Simulation summary

We ran r2SCAN+rVV10 on FeTh2S5 in C2/c and found that its formation enthalpy is -1.87 eV/atom.
We ran r²SCAN on the barium yttrium copper oxide Ba₂YCu₃O₇ in Pmmm, #47 and found that its formation enthalpy is -2.06 eV/atom. As measured, Ba2YCu3O7 (Pmmm) has a formation enthalpy of -2660 kJ/mol, or -2.12 eV/atom (solution calorimetry).
We ran PBE on the gallium aluminum nitride GaAl₂N₃ in I4̄m2, #119 and found that its formation enthalpy is -1.12 eV/atom.
We ran PBEsol on Cs₄H₃F in Pm3̄m, #221 and found that its formation enthalpy is -0.81 eV/atom.
When the potassium beryllium fluoride KBeF₃ in Pnma, #62 is calculated with r2SCAN+rVV10, the formation enthalpy is -3.41 eV/atom.
We ran r2SCAN+rVV10 on the strontium tin selenide SrSn₂Se₃ in P3̄m1, #164 and found that its formation enthalpy is -1.04 eV/atom.
We ran r2SCAN+rVV10 on KInIBr3 in Cc and found that its formation enthalpy is -1.24 eV/atom.
When Ag₅Hg₄P₈Cl₅ in C2/m, #12 is calculated with r2SCAN+rVV10, the formation enthalpy is -0.38 eV/atom.
When ThZnPN in P4/nmm is calculated with r²SCAN, the formation enthalpy is -1.32 eV/atom.
When CaGa2Se4 in I-4 is calculated with r2SCAN+D3, the formation enthalpy is -1.13 eV/atom.
We ran r²SCAN on the zinc molybdenum oxide ZnMoO₄ in Fd3̄m, #227 and found that its formation enthalpy is -1.91 eV/atom. Measurements on ZnMoO4 (P-1) find a formation enthalpy of -1139.7 kJ/mol.
We ran r²SCAN on the zirconium platinum silicide ZrPtSi in F4̄3m, #216 and found that its formation enthalpy is -1.14 eV/atom.
We ran r²SCAN on the potassium titanium iridium oxide K₂TiIrO₆ in Fm3̄m, #225 and found that its formation enthalpy is -1.93 eV/atom.
We ran r²SCAN on the Ru-Sn compound Ru₃Sn₇ in Im3̄m, #229 and found that its formation enthalpy is -0.17 eV/atom.
When LaNi₂B₂C in I4/mmm, #139 is calculated with r²SCAN, the formation enthalpy is -0.47 eV/atom.
When ordered KMg₀.₅Cd₃.₅ in I4/mmm, #139 is calculated with r²SCAN, the formation enthalpy is -0.07 eV/atom.
We ran LDA on the calcium gold arsenide CaAuAs in F4̄3m, #216 and found that its formation enthalpy is -0.78 eV/atom.
We ran r²SCAN on the barium bismuth scandium oxide Ba₂BiScO₆ in Fm3̄m, #225 and found that its formation enthalpy is -2.68 eV/atom.
We ran r²SCAN on LuReSi in Pnma and found that its formation enthalpy is -0.61 eV/atom.
When Re2O5 in I4/mmm (no spin) is calculated with r²SCAN, the formation enthalpy is -1.38 eV/atom.
We ran r²SCAN on MgS in F-43m and found that its formation enthalpy is -1.65 eV/atom. Experimentally, MgS (Fm-3m) has a formation enthalpy of -347 kJ/mol (298 K).
We ran PBEsol on the lithium yttrium selenide LiYSe₂ in R3̄m, #166 and found that its formation enthalpy is -1.72 eV/atom.
When the cesium calcium chloride CsCaCl₃ in I4/mcm, #140 is calculated with r2SCAN+rVV10, the formation enthalpy is -2.69 eV/atom.
When LiVO₂(SO₄) in Pna2₁, #33 is calculated with r2SCAN+U, the formation enthalpy is -1.98 eV/atom.
When La5Ge3C in P63/mcm is calculated with r2SCAN+rVV10, the formation enthalpy is -0.74 eV/atom.
We ran r²SCAN on the rubidium lead tin hydride Rb₂PbSnH₂ in R3m, #160 and found that its formation enthalpy is -0.20 eV/atom.
When the Au-Pd-In compound Au₂PdIn in P3m1, #156 is calculated with r²SCAN, the formation enthalpy is -0.14 eV/atom.
When LuOI in P4/nmm, #129 is calculated with HSE06, the formation enthalpy is -2.80 eV/atom.
When the lanthanum bismuth gallium sulfide LaBiGa₂S₆ in P4/mmm, #123 is calculated with PBE (remark: doubtful: it includes the strain energy of another functional's geometry), the formation enthalpy is -0.51 eV/atom.
When MnCrO₂(OH)₂ in Pc, #7 is calculated with r2SCAN+U, the formation enthalpy is -1.79 eV/atom.
When K₃Sn₂O₃Br in P3̄m1, #164 is calculated with r2SCAN+rVV10, the formation enthalpy is -1.69 eV/atom.
We ran r2SCAN+U on the lithium nickel iron oxide Li₃Ni₄FeO₈ in I4/mmm, #139 and found that its formation enthalpy is -1.50 eV/atom.